First-principles data

compound; space group; theory; volume at 300 K [Å³/atom]; density at 300 K [g/cm³]; static bulk modulus [GPa]; bulk modulus at 0 K [GPa]; bulk modulus at 300 K [GPa]; heat capacity at constant pressure at 300 K [J/(mol K)]; measured
orthorhombic ZnGeN2; -; DFT (r2SCAN); 11.45; 6.02; 186; 181; 179; 71.2; volume 11.40 Å³/atom (diffraction)
In8As7P; No. 216; r2SCAN+rVV10; 27.93; 5.48; 61; 60; 60; 379; -
chalcopyrite InAlAs2; No. 122; r2SCAN+rVV10; 25.33; 4.78; 69; 68; 67; 91.6; -
SrCo6O11; No. 194; r2SCAN+U; 9.70; 5.87; 194; 185; 182; 320; -
B20 RuGe; P213; DFT (r2SCAN); 14.40; 10.02; 185; 183; 179; 47.2; -
InGa7Sb8; F-43m; r2SCAN+rVV10; 29.40; 5.57; 54; 53; 52; 382; -
YPt2B; No. 180; DFT (r2SCAN); 16.42; 12.39; 170; 167; 164; 88.8; -
GeSi7; No. 215; DFT (r2SCAN); 20.56; 2.72; 94; 92; 92; 161.6; -
ZnAlPSe; R3m; DFT (r2SCAN); 21.65; 3.88; 78; 76; 75; 88.8; -
dolomite-type SrSn(BO3)2; R-3; DFT (r2SCAN); 12.03; 4.47; 110; 107; 106; 161; volume 11.82 Å³/atom (diffraction)
GdTiO3; Pnma; r2SCAN+U; 12.00; 7.01; 187; 182; 179; 101.5; -
α-W; -; DFT (r2SCAN); 15.98; 19.11; 320; 318; 315; 24.1; volume 15.85 Å³/atom (diffraction), density 19.3 g/cm³ (cubic), bulk modulus 299 GPa (single crystal, from elastic constants), heat capacity 24.71 J/(mol K) (bcc)
CaNi4O8; No. 166; r2SCAN+U; 12.04; 4.27; 99; 96; 95; 229; -
β-HfMo2O8; C2/c; DFT (r2SCAN); 13.03; 5.77; 99; 96; 95; 200; -
Mg3ZnSe4; No. 215; r2SCAN+rVV10; 25.30; 3.73; 54; 54; 53; 185.6; -
MnGa2Se4; No. 82; DFT (r2SCAN); 25.40; 4.77; 39; 38; 38; 165.9; volume 24.76 Å³/atom (diffraction), bulk modulus 44 GPa (low-pressure tetragonal phase, high-pressure X-ray diffraction)
LaMn4Al8; No. 139; DFT (r2SCAN); 16.45; 4.46; 84; 82; 79; 303; -
Y2CdGe2; No. 127; DFT (r2SCAN); 22.65; 6.39; 80; 79; 76; 123.5; -
BaMgGe; No. 129; DFT (r2SCAN); 29.24; 4.43; 35; 34; 33; 73.2; volume 28.42 Å³/atom (diffraction), density 4.54 g/cm³ (anti-PbFCl type, directly measured density)
Ca3BN3; No. 123; DFT (r2SCAN); 14.80; 2.77; 88; 85; 83; 135.1; volume 14.78 Å³/atom (diffraction)
In2SbAs; No. 115; r2SCAN+rVV10; 31.49; 5.62; 52; 51; 51; 96.0; -
LaYO2(O2); No. 8; DFT (r2SCAN); 14.30; 5.65; 140; 137; 134; 124.2; -
CdInPS; No. 160; r2SCAN+rVV10; 25.44; 4.74; 66; 66; 65; 91.6; -
Tb2FeC4; No. 72; DFT (r2SCAN); 13.13; 7.62; 150; 145; 143; 128.1; -